DFT results

| Compound | Symmetry | System | Functional | Result | expt. |
|---|---|---|---|---|---|
| BaPt4Si4 | I4/m | Sr_Ba defect, 1/4 substitution | r²SCAN | lattice constant a 8.472 Å; lattice constant c 4.611 Å; mean distance from the doped site to its 24 nearest neighbours 3.724 Å; change in volume per atom -0.640 % | - |
| KOH | P21/c | - | revTPSS | lattice constant a 5.695 Å; lattice constant b 3.991 Å; lattice constant c 7.931 Å; cell angle β 110.84 degrees | a = 5.947 Å (77 K, neutron powder diffraction, on the paper's own axes) |
| Y6Al2O | Fm-3m | - | PBEsol | lattice constant a 9.453 Å; density 4.744 g/cm³; mean distance to the nearest neighbour 2.559 Å | - |
| CuInSn2O6 | R3 | -1% uniaxial strain along [11-20] | r²SCAN | lattice constant a 5.409 Å; lattice constant c 14.78 Å; density 6.857 g/cm³; mean distance to the nearest neighbour 2.042 Å; shortest distance from In to its first shell of neighbours 2.133 Å; longest distance from In to its first shell of neighbours 2.285 Å | - |
| Ca3ScNSb2 | Immm | +0.5% axial strain in the [010] direction | HSE06 | lattice constant a 4.492 Å; lattice constant b 4.741 Å; lattice constant c 16.01 Å; density 4.116 g/cm³; mean distance to the nearest neighbour 2.613 Å; shortest distance from Ca to its first shell of neighbours 2.370 Å | - |
| NaAl11O17 | P63/mmc | - | BEEF-vdW | lattice constant a 5.658 Å; lattice constant c 22.809 Å | a = 5.602, c = 22.626 Å (diaoyudaoite, single crystal) |
| ordered Rb0.8K0.2I | Immm | - | r²SCAN | lattice constant a 5.185 Å; lattice constant b 7.348 Å; lattice constant c 25.96 Å | - |
| Cu2SnS3 | Cc | - | vdW-DF3-opt2 | lattice constant a 6.659 Å; lattice constant b 11.531 Å; lattice constant c 6.689 Å; cell angle β 109.68 degrees | a = 6.65, b = 11.53, c = 6.66 Å (powder, on the paper's own axes) |
| La4InTe2S | I4/mmm | - | PBEsol | lattice constant a 6.290 Å; lattice constant c 12.53 Å; density 6.418 g/cm³; mean distance to the nearest neighbour 3.059 Å | - |
| D024 ZrPd3 | - | - | r2SCAN+D4 | lattice constant a 5.630 Å; lattice constant c 9.261 Å | a = 5.612, c = 9.235 Å (DO24) |
| ZrTa2C | Cmmm | - | r²SCAN | lattice constant a 4.838 Å; lattice constant b 8.733 Å; lattice constant c 3.089 Å; density 11.84 g/cm³; mean distance to the nearest neighbour 2.213 Å | - |
| ScAuO3 | Cmmm | Co substituting for Au (site 2 of 2), 1 in 6 | r²SCAN | lattice constant a 8.017 Å; lattice constant b 9.941 Å; lattice constant c 3.151 Å; mean distance from the doped site to its 4 nearest neighbours 1.832 Å; change in volume per atom -2.325 % | - |
| In4Ga2PAs5 | Pmm2 | - | r²SCAN | lattice constant a 4.177 Å; lattice constant b 4.189 Å; lattice constant c 17.86 Å | - |
| CrPt2Al | P4/mmm | Ga substituting for Al, 25% Ga | PBEsol | lattice constant a 3.958 Å; lattice constant c 3.642 Å; mean distance from the doped site to its 12 nearest neighbours 2.734 Å; change in volume per atom 0.282 % | - |
| Ti2WCu | Fm-3m | - | r²SCAN | lattice constant a 6.209 Å; density 9.520 g/cm³; mean distance to the nearest neighbour 2.689 Å | - |
| HfZrTiS6 | Cm | - | r2SCAN+D3(BJ) | lattice constant a 13.17 Å; lattice constant b 3.576 Å; lattice constant c 8.494 Å; density 4.388 g/cm³; mean distance to the nearest neighbour 2.480 Å; β of the conventional cell 105.2 ° | - |